MnSe (P63mc); HSE06; calculated least direct gap: 3.37 eV [experiment: MnSe (P63mc): band gap 3.5 eV (nanostructure, optical gap)]
BaCl6LiTm (P-31c, No. 163); HSE06 (remark: 4f levels left out); calculated least direct gap: 6.94 eV